Calculated properties

Calculations on NaCaBi intermetallic (No. 189) with r2SCAN+rVV10 yield a calculated energy gap of 0.8 eV. Calculations on rhodochrosite (manganous carbonate) with r2SCAN+U yield a largest magnetic moment from the spin density integrated over an atomic sphere of 4.31 μB, a mean spin-splitting energy over the uppermost 1 eV of the occupied bands of 0.014 eV, an average spin splitting within 1 eV above the conduction band minimum of 0.015 eV and an altermagnetic stabilisation energy, min E_other − min E_AM of 3.5 meV per magnetic atom. Experimentally, MnCO3 (R-3c) has an ordered moment of 5 μB (calcite, for Mn). With PET-OMAD-S (machine-learned potential), we obtain for CdAl4P4Te (R3m) a lowest zone-center optical phonon frequency (negative if imaginary) of 31.89 cm⁻¹. With r²SCAN, we obtain for NiRh18Zn10B8 (P4/mbm) a volume of 12 Å³ per atom. Experiment gives NiRh18Zn10B8 (P4/mbm) a volume of 12.07 Å³/atom (diffraction). With r2SCAN+rVV10, we obtain for Sr4SbBr5 (Immm) a density-of-states mass of conduction electrons of 0.58 m₀, a N_c at room temperature of 1.1e+19 per cm³, an energy separation between the two lowest conduction bands of 0.52 eV, a hole effective mass of 0.79 m₀, a valence band DOS mass of 1.6 m₀ and an effective density of states in the valence band at room temperature of 5e+19 per cm³. Calculations on K4ZnW3O12 (potassium zinc tungsten oxide) (No. 2) with r²SCAN yield a n(O 2p) per atom summed over filled states of 4.9 and a mean energy of the filled oxygen 2p states measured from the valence band edge of -1.84 eV. Calculations on Si3B4 (No. 63) with r²SCAN yield a density ρ of 2.54 g/cm³, a decomposition energy ΔE_d (compound minus competing phases) of 266 meV per atom, a cohesive energy of 5.31 eV per atom and a DOS at the Fermi level of 0.17 per eV per atom. With Boltzmann equation in the hybrid HSE06, with Cr's mass set to 69.7, we obtain for β-chromium orthophosphate (No. 63) (temperature: 300, mass of: Cr, mass: 69.7) a mean frequency-normalised phonon broadening at room temperature from HSE06 Boltzmann transport with one element's atomic mass artificially changed of 0.81 %, a relative coherence contribution to the lattice thermal conductivity at room temperature (BTE, HSE06, mass of one element modified) of 0.73 %, a 4ph share of the total scattering rate of heat-carrying phonons at room temperature (HSE06 phonon BTE, mass substitution on one element) of 2.6 % and a κ_L-weighted median phonon MFP at room temperature (HSE06 BTE, one element's atomic mass modified) of 88.5 nm. Calculations on Ta6MnCo9Si2 (tantalum manganese cobalt silicide) (No. 164) with r²SCAN yield a modulus of rigidity of 137 GPa and an elastic modulus (E) of 348 GPa. With HSE, we obtain for a Ni dopant on a Te site (Ni_Te) in amorphous tellurium-oxygen (33.3 at.% Te and 66.7 at.% O) (mean over sites) (remark: this method failed its lab check; a learned potential made the glass; the carrier often lies away from the defect) a (+/0) level relative to the valence band maximum of 0.68 eV, a (+/0) level's depth below the conduction band minimum of 3.25 eV, a (0/-) level relative to the valence band maximum of 2.33 eV, a (0/-) level's depth below the conduction band minimum of 1.60 eV, a (2-/3-) level relative to the valence band maximum of 3.24 eV and a (2-/3-) level's depth below the conduction band minimum of 0.68 eV. Calculations on Mn2Fe5Ni intermetallic (No. 99) with rev-vdW-DF2 (remark: doubtful: it includes the strain energy of another functional's geometry) yield an E_f of 0.1 eV per atom. Calculations on BaInTe2F (No. 123) with PET-MAD-S 1.6 (machine-learned potential) yield an elastic stiffness c44 of 21.04 GPa, a Poisson's ratio (Voigt–Reuss–Hill average) of 0.269, an aggregate compressional wave velocity V_P of 3.763 km s⁻¹, a polycrystalline shear wave velocity of 2.117 km s⁻¹ and a Debye temperature from elastic constants of 226.2 K. With r2SCAN+rVV10, we obtain for YCo2B2 (yttrium cobalt boride) (No. 139) a modulus of rigidity of 117 GPa and an elastic modulus (E) of 282 GPa. Calculations on AlSnAsO6 (No. 163) with r²SCAN yield a bulk modulus divided by modulus of rigidity of 1.67, a speed of sound (longitudinal) of 8.30 km s⁻¹, a transverse sound velocity of 4.79 km s⁻¹, an average sound speed v_avg of 5.32 km s⁻¹, a Θ_D of 739 K and an amorphous limit of the lattice thermal conductivity of 2.2 W m⁻¹ K⁻¹. Calculations on MoSe2 monolayer contacted by MoSi2 (110) with r2SCAN+rVV10 yield an unrelaxed interfacial cleavage energy of 0.754 J/m2, an interfacial separation d_int of 2.853 Å, a work function Φ of the contact of 4.144 eV and a VL shift on addition of the two-dimensional layer of 0.193 eV. With DFT-LDA, we obtain for B2 TiCo (+2% biaxial strain in the (110) plane) an average DOS within approximately ±0.2 eV of the Fermi level of 1.339 states/eV per atom, a ⟨v_F⟩ of 3.168 10⁵ m/s and a maximum site-projected spin moment of 0.001 μB.